Simulation summary

Calculations on NbPdGa (P-6m2) with r2SCAN+SOC yield a volume of 15.7 Å³/atom.

With PET-MAD-S 1.6 (machine-learned potential), we obtain for MgSrO4 (C2/m) (at 12 GPa) a volume of 10.9 Å³/atom.

With r2SCAN shifted to the HSE06 gap, we obtain for BaAg2ZnF8 (P-1) an onset of direct absorption at 1 per μm of 2.87 eV, a calculated onset above band gap of 0.03 eV, an onset of direct absorption at 10 per μm of 3.06 eV, a direct absorption at 589 nm of 0.00 per μm and an efficiency of an ideal solar cell 0.5 μm thick by direct absorption of 5.9 %.

Calculations on Y4SbPSe2 (P2/m) with r2SCAN+rVV10 yield a bulk modulus of 80 GPa.

Calculations on MgSn2Sb3 (Immm) with DFT (r2SCAN) yield a net moment of 0.00 μB/atom.

With PET-OMAD-S (machine-learned potential), we obtain for Sc2RuAl (Fm-3m) a longitudinal speed of sound in a polycrystal of 5.593 km/s, a transverse speed of sound in a polycrystal of 2.710 km/s and an elastic Debye temperature of 351.2 K.

With DFT (r2SCAN), we obtain for SrIrGa2 (Pmmn) a quadrupole coupling size (Ga) of 49.5 MHz and a highest NQR line (Ga) of 24.8 MHz.

Calculations on Cu3NbSeS3 (R3m) with DFT (r2SCAN) yield an energy above hull of 0.0 meV/atom, a cohesive energy of 4.38 eV/atom and a density of 4.51 g/cm³.

With DFT (r2SCAN), we obtain for Y4CuTe (Pnma) an electrons per atom (filled shells, Y 4d) of 2.2, a band centre from the Fermi level (filled shells, Y 4d) of -1.65 eV, an electrons per atom (filled shells, Cu 3d) of 9.6, a band centre from the Fermi level (filled shells, Cu 3d) of -3.41 eV, an electrons per atom (filled shells, Te 5s) of 1.6 and a band centre from the Fermi level (filled shells, Te 5s) of -12.66 eV.

Calculations on the TaAs2(20-1)/Pb2O3(10-1) interface with r2SCAN+rVV10 with HSE06 band edges (remark: this method failed a lab check: a barrier's change between two metals on one substrate) yield an electron barrier of 0.54 eV and a hole barrier of 1.45 eV.

With DFT (r2SCAN), we obtain for SrCaSb (I4/mmm) a band gap at 300 K in r2SCAN+rVV10 of 0.26 eV.

Calculations on SrNiZr2N4 (Cmcm) with DFT (r2SCAN) yield a quadrupole coupling size (Ni) of 17.0 MHz, a highest NQR line (Ni) of 8.51 MHz, a field gradient Vzz (Zr) of 2.48 ×10²¹ V/m², a field gradient's asymmetry (Zr) of 0.28, a quadrupole coupling size (Zr) of 10.5 MHz and a highest NQR line (Zr) of 3.12 MHz.

With DFT (r2SCAN), we obtain for a (0001) slab of MgScTa2N4 (P-3m1) a surface energy of 2.61 J/m2.

With DFT-LDA, we obtain for a (100) slab of ordered In0.75Ga0.25As0.5Sb0.5 (C2/m) (13.4 Å film) a calculated band gap of 0.00 eV.

With DFT (r2SCAN), we obtain for Sc2Pt2Zn3 (C2/m) an electrons per atom (filled shells, Sc 3d) of 2.0, a band centre from the Fermi level (filled shells, Sc 3d) of -2.33 eV, an electrons per atom (filled shells, Pt 5d) of 9.2, a band centre from the Fermi level (filled shells, Pt 5d) of -3.76 eV, an electrons per atom (filled shells, Zn 3d) of 10 and a band centre from the Fermi level (filled shells, Zn 3d) of -7.44 eV.

With PET-OMat-S (machine-learned potential), we obtain for silver(II) fluoride (AgF2) (P21/c) (+1% biaxial strain in the (001) plane) a lowest optical phonon at the zone centre (negative if imaginary) of 58.43 cm⁻¹.

Calculations on Zr6GeP2 (P-62m) with DFT (r2SCAN) yield a mean Bader basin volume (Zr) of 17.1 Å³, a mean Bader basin volume (Ge) of 22.8 Å³ and a mean Bader basin volume (P) of 24.0 Å³.

Calculations on Ru2ZnSi (Fm-3m) with DFT (r2SCAN) yield a density of 9.65 g/cm³, an energy above competing phases of 39 meV/atom, a cohesive energy of 5.05 eV/atom and a states at Fermi level of 0.82 per eV per atom.

With DFT (r2SCAN), we obtain for C15 ThOs2 a unscreened plasma energy of free electrons of 2.82 eV, a plasmonic quality −ε1/ε2 at 633 nm of 0.31, a sunlight absorbed by an opaque piece of 34 %, a daylight through a 10 nm film of 22 % and a mean interband ε2 from 800 to 2500 nm of 79.

Calculations on p-type carriers in Cs2AgTaS4 (Fddd) with r2SCAN+SOC yield a Seebeck coefficient at 900 K (doping 1e+18 per cm³) of 789 μV/K, a Seebeck coefficient at 900 K (doping 1e+19 per cm³) of 590 μV/K, a Seebeck coefficient at 900 K (doping 1e+20 per cm³) of 392 μV/K and a Seebeck coefficient at 900 K (doping 1e+21 per cm³) of 195 μV/K.

With r2SCAN+rVV10, we obtain for ErCo(CN)6·4H2O (Cmcm) an elastic constant (C44) of 26.2 GPa, an elastic constant (C55) of 17.5 GPa and an elastic constant (C66) of 12.1 GPa.

With r2SCAN+rVV10, we obtain for Zn substituting for In in wurtzite InAs (P63mc) (1 in 24) a calculated widest gap near the Fermi level of 0.241 eV and a calculated gap between filled and empty levels of 0.000 eV. Experiment gives InAs (wurtzite, P63mc) a band gap of 0.44 eV (nanostructure, 300 K, polarized photocurrent spectroscopy).

Calculations on the neutral hafnium vacancy (V(Hf)) (next to 3 S, 2 Se and 1 Te) in Hf3S2SeTe3 (Cm) (27-atom cell) with r2SCAN+D3(BJ) (remark: doubtful: the cell, or its vacuum, may be too small for this result) yield a mean outward shift of the defect site's first shell of neighbours of 0.295 Å and a largest shift of a host atom of 1.042 Å.

With r2SCAN+SOC, we obtain for Th2N2Te (I4/mmm) a undoped Seebeck coefficient with scattering by density of states (900 K) of 936 μV/K.

With DFT (r2SCAN), we obtain for zinc pyroarsenate (Zn2As2O7) (C2/c) an energy above hull of 0.0 meV/atom, a cohesive energy of 4.08 eV/atom and a density of 4.84 g/cm³.

Calculations on ordered In0.5Al0.5Sb (R3m) (+0.8% uniaxial strain along [11-20]) with hybrid DFT (HSE06) yield a calculated band gap of 1.00 eV.

Calculations on cesium dichlorobromide (CsBrCl2) (P63/mmc) with PBE0 yield a calculated band gap of 4.69 eV.

With DFT (PBEsol), we obtain for NbRuCu4 (F-43m) a Drude plasma energy (mean over directions) of 3.206 eV, a resistivity times mean free path, ρλ (mean over directions) of 14.52 10⁻¹⁶ Ω m², a Poisson's ratio (Hill average) of 0.326, a longitudinal speed of sound in a polycrystal of 5.769 km/s, a transverse speed of sound in a polycrystal of 2.933 km/s and an elastic Debye temperature of 422.4 K.

Calculations on a (110) slab of Co2GeAs3 (Pm) (slab: large) with RPBE yield an adsorption energy of H by RPBE of -0.09 eV, an adsorption energy of S by RPBE of -0.42 eV and an adsorption energy of H less that of S by RPBE of 0.34 eV.

Calculations on Ba2SrAu2 (P4/mbm) with DFT (r2SCAN) yield a plasma frequency of 2.36 eV, a rms Fermi velocity of 3.51 ×10⁵ m/s, a resistivity times mean free path of 32.8 ×10⁻¹⁶ Ω m², a lowest plasma frequency of 2.28 eV, a highest plasma frequency of 2.51 eV and a resistivity times mean free path along best axis of 30.9 ×10⁻¹⁶ Ω m².

With DFT (r2SCAN), we obtain for Fe2Pd6Ga (C2/m) a magnetisation of 0.68 T and a spin polarisation at Fermi level of -42 %.

Calculations on RbClF6 (R-3) with hybrid DFT (HSE06) yield a calculated band gap of 4.59 eV.